DFT results

## Rb2AgVS4 [Fddd]
PBE results
formation energy from the elements: -0.97 eV/atom

## PtAl [Pnma]
rMS-RPBEl results
formation energy from the elements: -1.00 eV/atom
observed: PtAl (P213): formation enthalpy = -47.95 kcal/mol, or -1.04 eV/atom (298 K)

## Mg4TeSe2S [P-4m2], sulfur on the selenium site (S_{Se}), in the growth that favours it most
r2SCAN+rVV10 with HSE06 band edges results
ΔH_f (E_F = E_VBM + E_g/2): 0.17 eV

## RbMgP [P4/nmm]
r2SCAN+rVV10 results
m_h (∥ ab): 0.66 mₑ
hole effective mass along c: 5.6 mₑ

## YRhGaSb3 [Cmcm]
r2SCAN+rVV10 results
formation energy from the elements: -0.46 eV/atom

## Ra2B5O9I [Pnn2], interstitial O
DD-RSH-CAM results
ε(2-/0) − E_v: 3.50 eV
E_c − ε(2-/0): 3.34 eV

## V6WRu5 [Cmmm]
r2SCAN results
N(E_F): 0.90 per eV per atom

## Ca2Ag2Zn15 [R-3m]
r2SCAN results
second-order elastic constant C11: 146 GPa
second-order elastic constant C12: 50.5 GPa
second-order elastic constant C13: 45.5 GPa
second-order elastic constant C33: 157 GPa
second-order elastic constant C44: 34.7 GPa
second-order elastic constant C14: -1.1 GPa

## GaTi2V2Se8 [Imm2]
r2SCAN results
electron band mass: 0.95 mₑ

## InGaAl2O6 [C2/c]
r2SCAN shifted to the HSE06 gap results
long-wavelength refractive index: 1.78
clamped-ion dielectric permittivity ε(∞): 3.18
refractive index at a wavelength of 589 nm: 1.81
long-wavelength Δn: 0.078
optical anisotropy Δn (589 nm): 0.075
Abbe number (ν_d): 35

## Tl2FeSbF6 [P21/m]
r2SCAN+U+rVV10 results
energy above the convex hull: 179 meV per atom
density ρ: 6.72 g cm⁻³
heat of formation with spin-orbit effects included: -2.006 eV/atom

## Ag2CrGaF8 [Cmmm], neutral fluorine vacancy (V_{F}) (next to 1 Ga), 24-atom cell
PBEsol+DMFT results
largest paramagnetic-state d-shell local moment at long times: 2.937 μ_B
largest unscreened (instantaneous) d-shell local moment: 3.008 μ_B

## Hf10Sn7 [P-31m]
r2SCAN results
mean Bader charge on hafnium atoms: 1.09 e
mean Bader charge on tin atoms: -1.56 e

## Ba8RhPt2Au [P2/m]
r2SCAN results
plasma energy ħω_p: 1.52 eV
v_F,rms: 3.35 ×10⁵ m/s
λ × ρ_0: 76.8 ×10⁻¹⁶ Ω m²
lowest Drude plasma frequency: 1.29 eV
plasma frequency along the direction where it is highest: 1.67 eV
product of bulk resistivity and mean free path (ρ_0λ) along the optimal axis: 63.1 ×10⁻¹⁶ Ω m²

## Sc3Co6P5 [Pmmn]
r2SCAN results
(ρλ)_max (worst transport axis): 38.5 ×10⁻¹⁶ Ω m²
spin polarization of the current: -5 %

## Ti3Nb3C4Si2 [P3m1]
PBEsol results
average DOS within approximately ±0.4 eV of the Fermi level: 0.365 states/eV per atom
shear modulus (VRH average): 139.3 GPa
Young's modulus (Voigt–Reuss–Hill average): 344.1 GPa
single-crystal elastic constant C11: 378.6 GPa
single-crystal elastic constant C12: 111.7 GPa
single-crystal elastic constant C13: 156.1 GPa

## C9H12LiNO3 [P-1]
HSE06 results
theoretical E_g (direct): 4.80 eV
theoretical E_gap with SO coupling: 4.77 eV

## NbRh(101) surface [P4/mmm], NbRh-terminated, with NbRh beneath
r2SCAN results
E_surf: 2.38 J/m²

## alpha-platinum dioxide [P-3m1]
r2SCAN+rVV10 results
theoretical energy band gap: 1.67 eV
observed: PtO2 (P-3m1): band gap = 1.8 eV (nanostructure, quoted from Jin et al.)

## ReB2-type ruthenium diboride, +1% uniaxial strain along [0001]
PET-OMAD-S (machine-learned potential) results
lowest zone-center optical phonon frequency (negative if imaginary): 181.7 1/cm

## PbCu2F6 [C2/m]
r2SCAN results
m*_DOS (electrons): 15 mₑ
300 K effective density of conduction-band states N_C: 1.5e+21 per cm³
energy offset of the next same-spin conduction band: 0.00 eV
hole effective mass m_p*: 20 mₑ
hole DOS effective mass: 18 mₑ
effective valence band density of states (300 K): 2e+21 per cm³

## SrCu2Sn2 [C2/m], Cu and Sn on each other's sites, charge: 0
r2SCAN results
formation energy of a pair of neighbouring anti-site defects: 1.21 eV

## H6S2IBr [R3m]
r2SCAN-L results
remark: doubtful: it includes the strain energy of another functional's geometry
mixing energy relative to H3SBr and H3SI in the R3m structure: 2.341 meV per atom

## Cs3ZnF5 [I4/mcm]
a hybrid's calculation of manganese's light (HSE06 ΔSCF on r2SCAN+U's structure, scaled to measurement) results
Mn²⁺ emission energy: 1.99 eV